First-principles data

We ran r²SCAN on trigonal strontium calcium oxide (Sr2CaO3) (P-3m1, No. 164) and found that its maximum polar-mode LO frequency ωLO is 505 cm^-1.
Measurements on AlO(OH) (Cmc21) find a refractive index of 1.652 (at 589 nm, middle principal value, optical mineralogy). Measurements on AlO(OH) (diaspore, Pnma) find a size of the birefringence of 0.048 (single crystal, at 589 nm). We ran r2SCAN and r2SCAN+rVV10 on AlO(OH) (Cmc21) and found that its ion-clamped dielectric constant is 2.74, its lattice contribution to the static dielectric constant is 4.41, its optical index n is 1.66, its birefringence is 0.027, its reflectivity below the band gap is 0.061 and its αel is 2.78 Å³ per formula unit.
We ran HSE on a zirconium self-interstitial in pyrochlore-type La2Zr2O7 and found that its (+4/+3) thermodynamic transition level above the valence band edge is 3.90 eV, its (+4/+3) thermodynamic transition level below the conduction band edge is 1.70 eV, its (+3/+2) thermodynamic transition level above the valence band edge is 3.96 eV, its (+3/+2) thermodynamic transition level below the conduction band edge is 1.64 eV, its (+2/-2) thermodynamic transition level above the valence band edge is 4.48 eV and its (+2/-2) thermodynamic transition level below the conduction band edge is 1.13 eV.
When a neutral titanium vacancy in D022 TiAl3 (titanium chemical potential at its upper limit) is calculated with r²SCAN, the ΔEf without atomic relaxation is 2.90 eV and the net moment change is 0.0 Bohr magnetons.
When orthorhombic SrAg2SiSe4 (I222, No. 23) is calculated with r2SCAN+rVV10 and r2SCAN, the elastic tensor component C11 is 102 GPa, the elastic tensor component C12 is 47.2 GPa, the elastic tensor component C13 is 37.3 GPa, the elastic tensor component C22 is 55.8 GPa, the elastic tensor component C23 is 32.2 GPa and the elastic tensor component C33 is 55.0 GPa.
We ran r²SCAN on tetragonal BaO2 (I4/mmm, No. 139) and found that its magnetic moment per atom is 0.00 μB/atom.
When orthorhombic intermetallic BaPd2In3 (Cmcm, No. 63) is calculated with r²SCAN, the density is 7.96 g cm⁻³, the E_hull (compound itself excluded from the hull) is 9 meV atom⁻¹, the energy of cohesion is 3.55 eV per atom and the density of states at the Fermi energy is 0.50 per eV per atom.
We ran r²SCAN on orthorhombic strontium palladium oxide (SrPd3O6) (Cmmm, No. 65) (for T = 600 K) and found that its cubic anharmonicity of the forces at classical thermal amplitudes as a percentage of the harmonic term is 20, its percent 4-phonon contribution to τ⁻¹ of heat-carrying phonons is 12 and its Wigner coherence term as a percentage of total κL is 2.
When Mn6Ge2N (P-4m2) is calculated with r²SCAN, the density is 6.58 g cm⁻³.
We ran HSE on Sn3Si3N8 (Imm2) and found that its average volume per atom is 10.6 Å³ per atom.
When holes in C15 Laves phase BaPd2 is calculated with HSE06+SOC, the thermoelectric power (TEP) at 300 K with doping of 1e+18 per cubic centimetre is -29 uV/K, the thermoelectric power (TEP) at 300 K with doping of 1e+19 per cubic centimetre is -29 uV/K, the thermoelectric power (TEP) at 300 K with doping of 1e+20 per cubic centimetre is -27 uV/K and the thermoelectric power (TEP) at 300 K with doping of 1e+21 per cubic centimetre is 10 uV/K.
We ran r2SCAN shifted to the HSE06 gap on PdAs2O6 (P-31m) and found that its ordinary refractive index at 589 nm is 2.19 and its refractive index for 589 nm light polarised parallel to the c-axis is 2.28.
We ran r2SCAN+rVV10 on NbSe2(0001) on top of Ta2Ni(101) and found that its work of interfacial separation is 2.67 J/m2, its shortest nearest-neighbor distance across the interface is 2.27 angstrom and its ΔΦ (NbSe2 relative to Ta2Ni) is 1.33 eV.
We ran r²SCAN on Zr3Cu2Zn (Fd-3m) and found that its Re(ε) at 633 nm is -7.1 and its imaginary permittivity ε″ at 633 nm is 24.
When tetragonal PrTeCl (P4/nmm, No. 129) is calculated with r2SCAN+rVV10, the ΔEf is -2.23 eV per atom.
We ran r²SCAN on rhombohedral intermetallic TaMo6 (R-3, No. 148) and found that its reflectance at a wavelength of 450 nm is 60 %, its reflectance at a wavelength of 550 nm is 58 %, its reflectance at a wavelength of 633 nm is 60 % and its reflectance at a wavelength of 650 nm is 61 %.
When Rb2PtH4 (P42/mnm) is calculated with r²SCAN, the number of 4p electrons per rubidium atom in filled states is 6.0, the rubidium 4p band centre (filled states only, valence band top at zero) is -9.81 eV, the number of 5d electrons per platinum atom in filled states is 9.1, the platinum 5d band centre (filled states only, valence band top at zero) is -0.81 eV, the number of 1s electrons per hydrogen atom in filled states is 1.3 and the hydrogen 1s band centre (filled states only, valence band top at zero) is -1.90 eV.
We ran r2SCAN with HSE06 band edges on C on O's site in NiAs-type BaO (P63/mmc) and found that its relaxation energy for hole capture in charge state 0 is 0.97 eV, its mean phonon energy of the q → q + 1 hole-capture transition with q = 0 is 22 meV and its lower bound on the HR factor for hole capture at charge 0 is 44.3.
We ran r²SCAN on the 119Sn Mössbauer spectrum of TiNb2Sn (P42/mmc) and found that its Sn Mössbauer shift δ (w.r.t. CaSnO3 or SnO2) is 1.42 mm/s, its Sn quadrupole splitting is 0.12 mm/s, its EFG Vzz (Sn) is -1.32 ×10²¹ V/m² and its Sn quadrupolar asymmetry parameter ηQ is 0.65.
We ran r2SCAN+rVV10 on CuInTe2(103) on top of AgAlTe2(103), fit 2 and found that its work of separation (WoS) is 1.22 J/m2, its distance between the closest film and substrate atoms is 2.60 angstrom and its interface dipole barrier is -0.44 eV.
We ran r2SCAN+rVV10 on TiAlN2(001) [rock salt (100)] on top of CaCd2P2(10-11) and found that its shortest nearest-neighbor distance across the interface is 2.55 angstrom and its potential step due to the interface dipole is -1.22 eV.
When rhombohedral ordered Sr2NI0.5Br0.5 (R-3m, No. 166) is calculated with HSE, the calculated minimum direct band gap is 2.91 eV.
When NiPd(BO3)2 (R-3) is calculated with r2SCAN+U, the ∂Eg/∂p is 10.4 meV/GPa, the calculated band gap volume deformation potential is -1.82 eV, the calculated change in the smallest direct energy gap per unit volumetric strain is -1.79 eV, the logarithmic volume derivative of the magnetic moment is 0.03 and the hydrostatic bulk modulus is 174 GPa.
When the (110) surface plane of orthorhombic K3NbO2S2 (Fmm2, No. 42) (13.7 Å thick film) is calculated with GGA-PBEsol, the calculated band gap is 2.94 eV.
We ran r²SCAN on K2TlGaO4 (I-4) and found that its avg. Bader vol. (K) is 19.2 Å3, its avg. Bader vol. (Tl) is 19.8 Å3, its avg. Bader vol. (Ga) is 9.4 Å3 and its avg. Bader vol. (O) is 16.8 Å3.
We ran HSE on cubic ordered GaP0.75As0.25 (P-43m, No. 215) and found that its calculated minimum direct band gap is 1.953 eV.
We ran r2SCAN+rVV10 on triclinic cadmium bismuth antimonide (CdBiSb) (P1, No. 1) (remark: metallic, and in good metals electrons carry most of the heat) and found that its Pugh's ratio B/G is 3.65, its vl is 2.97 km/s, its transverse elastic wave velocity vt is 1.33 km/s, its mean sound velocity vm is 1.50 km/s, its Debye temperature θD is 147 K and its minimum lattice thermal conductivity is 0.34 W/mK.
We ran r2SCAN+U on FeGaAlRhO6 (R3) and found that its magnetic moment per atom is 0.50 μB/atom.
We ran r2SCAN+rVV10 on amorphous SiAlLaOx (Si:Al:La = 37:35:28) (remark: a learned potential made the glass; this method failed its lab check; its conductivities tend to be low) and found that its κAF(600 K) is 0.898 W/mK.
When Zr vacancy in ZrS2 (P63mc) is calculated with HSE, the (+2/0) thermodynamic transition level above the valence band edge is 0.46 eV, the (+2/0) thermodynamic transition level below the conduction band edge is 1.33 eV, the (0/-2) thermodynamic transition level above the valence band edge is 1.27 eV and the (0/-2) thermodynamic transition level below the conduction band edge is 0.52 eV.
When holes in orthorhombic Zn2InPN4 (Pmn2_1, No. 31) is calculated with r2SCAN+SOC, the thermoelectric power (TEP) at 300 K with doping of 1e+18 per cubic centimetre is 598 uV/K, the thermoelectric power (TEP) at 300 K with doping of 1e+19 per cubic centimetre is 400 uV/K, the thermoelectric power (TEP) at 300 K with doping of 1e+20 per cubic centimetre is 212 uV/K and the thermoelectric power (TEP) at 300 K with doping of 1e+21 per cubic centimetre is 62 uV/K.
We ran r²SCAN on PdPt3Ag2 (P-3m1) and found that its logarithmic volume derivative of the magnetic moment is 1.12 and its hydrostatic bulk modulus is 193 GPa.